Calculated properties

| formula | space group | case | method | remark | result | lab value |
|---|---|---|---|---|---|---|
| monoclinic Ba-Mg-Ga compound BaMg9Ga3 | C2/m, #12 | - | r2SCAN | - | field gradient Vzz (Ba) -3.35 ×10²¹ V/m²; field gradient's asymmetry (Ba) 0.06; quadrupole coupling size (Ba) 19.1 MHz; highest NQR line (Ba) 9.55 MHz | - |
| Fe4AsP3Te4 | P1 | - | MACE-MPA-0 (machine-learned potential) | - | volume 16.7 Å³ per atom | - |
| Zn2P2S6 | C2/c | - | r2SCAN+rVV10 | - | barrier to sliding 0.95 meV/Å²; barrier to sliding, at the harder gap if there are two 0.95 meV/Å² | - |
| orthorhombic tantalum aluminum germanide TaAlGe | Fdd2, #43 | - | r2SCAN | - | quadrupole coupling size (Al) 9.63 MHz; highest NQR line (Al) 2.86 MHz; field gradient Vzz (Ge) -9.16 ×10²¹ V/m²; field gradient's asymmetry (Ge) 0.20; quadrupole coupling size (Ge) 43.4 MHz; highest NQR line (Ge) 7.21 MHz | - |
| monoclinic tungsten titanium molybdenum carbide WTi3Mo2C6 | C2/m, #12 | - | SevenNet-0 (machine-learned potential) | - | volume 10.3 Å³ per atom | - |
| NiB | Cmcm | - | rVV10 | - | volume 8.2 Å³ per atom | volume 8.02 Å³/atom (diffraction) |
| Cmcm ZrSi2(010) on Pm-3m TmAu(110), fit 2 | - | - | r2SCAN+rVV10 | - | work of separation 3.11 J/m²; shortest distance across 2.63 Å; contact potential 1.71 eV | - |
| stannite Cu2CdGeSe4 | - | -2.4% axial strain in the [110] direction | HSE06 | - | calculated smallest direct gap 0.857 eV | unstrained Cu2CdGeSe4 (tetragonal stannite, I-42m): band gap 1.2 eV (single crystal, 300 K, optical absorption) |
| orthorhombic Th-Pa-Fe compound ThPa2Fe | Cmcm, #63 | - | r2SCAN | - | interband ε2 (3 eV) 25; interband ε2 (5 eV) 9.6 | - |
| CuAu-ordered Ga2AsP | P-4m2 | - | r2SCAN | - | highest phonon frequency 374 cm-1; highest longitudinal phonon frequency at gamma 371 cm-1; mean phonon frequency 215 cm-1; Debye temperature of the mean phonon frequency 413 K; widest phonon gap 44 cm-1; zero point energy 40.1 meV/atom | - |
| orthorhombic Ti-Co-Pt compound Ti2Co3Pt3 | Pmmm, #47 | - | r2SCAN | - | sizes of spin moments (with spin-orbit coupling, Ti) 0.51 μB; net spin moment (with spin-orbit coupling) 2.74 μB per formula unit | - |
| cubic holmium aluminum carbide Ho3AlC | Pm-3m, #221 | - | r2SCAN | - | plasma frequency 0.79 eV; rms Fermi velocity 2.38 ×10⁵ m/s; resistivity times mean free path 205 ×10⁻¹⁶ Ω m² | - |
| orthorhombic La-Mn-Al compound LaMn2Al10 | Cmcm, #63 | - | r2SCAN | - | elastic constant (C44) 58.3 GPa; elastic constant (C55) 55.2 GPa; elastic constant (C66) 50.7 GPa | - |
| distorted-rutile NbO2 | I41/a, #88 | - | r2SCAN+SOC | The undoped crystal's own electrons and holes change the coefficient by 10 μV/K or more up to 10¹⁹ per cm³ at 600 K and up to 10²⁰ at 900 K, and the second set's often at heavier doping and lower temperature too. Those values, of which some even have their sign reversed, hang on the gap, and on giving electrons and holes the same relaxation time. r2SCAN usually makes a gap too narrow. HSE06 gives these bands a gap of 1.49 eV; The holes are so heavy that they may hop rather than move in bands, which the calculation assumes | undoped Seebeck coefficient (a, 600 K) -442 μV/K; undoped Seebeck coefficient (a, 900 K) -268 μV/K; undoped Seebeck coefficient (c, 600 K) -57 μV/K; undoped Seebeck coefficient (c, 900 K) -92 μV/K | - |
| BaS | - | Schottky pair, rock-salt | HSE06 | not checked against measurements | formation energy (far apart and fully charged) 4.49 eV | - |
| BaGe0.5Sn0.5O3/Sr0.5Ca0.5Hf0.25Sn0.75O3 on BaGe0.5Sn0.5O3(001) | - | - | a dielectric-dependent hybrid+SOC | this method failed a lab check: barrier for electrons | electron barrier from the first layer into the second 2.95 eV | - |
| triclinic Zr2ON2 | P1, #1 | - | r2SCAN | - | energy above hull 0.0 meV/atom; cohesive energy 7.16 eV/atom; density 5.76 g/cm³ | - |
| trigonal barium zirconium niobium oxide Ba3ZrNb2O9 | P-3m1, #164 | - | r2SCAN | - | rms displacement at 298 K (Ba, c) 0.079 Å; rms displacement at 298 K (Ba, perpendicular to c) 0.079 Å; rms displacement at 298 K (Zr, c) 0.055 Å; rms displacement at 298 K (Zr, perpendicular to c) 0.055 Å; rms displacement at 298 K (Nb, c) 0.054 Å; rms displacement at 298 K (Nb, perpendicular to c) 0.054 Å | - |
| YScCuAg | P4mm | - | r2SCAN | - | resistivity times mean free path along worst axis 20.5 ×10⁻¹⁶ Ω m² | - |
| Sr7W4O19 | C2/m | - | HSE06 | - | calculated least direct gap 4.31 eV; density 6.90 g/cm³; energy above competing phases 6 meV/atom | - |
| tetragonal SrCuSeF | P4/nmm, #129 | - | WC | - | calculated smallest direct gap 1.057 eV | SrCuSeF (P4/nmm): band gap 2.8 eV (film, UV-vis-NIR optical transmission) |
| delafossite CuAlO2 | R-3m, #166 | O-site F | r2SCAN with HSE06 band edges | - | unpaired electrons (charge +1) 0.00; unpaired electrons (charge 0) 1; unpaired electrons (charge -1) 0.00 | - |
| trigonal K-Ir-In-Sn compound K3Ir9In3Sn8 | P3m1, #156 | - | r2SCAN+rVV10 | - | net magnetic moment 0.00 μB per atom | - |
| CuAu-type In0.5Ga0.5As | - | Ga-site vacancy | HSE06 | - | transition level above valence band (+1/0) 0.70 eV; transition level below conduction band (+1/0) 0.00 eV | - |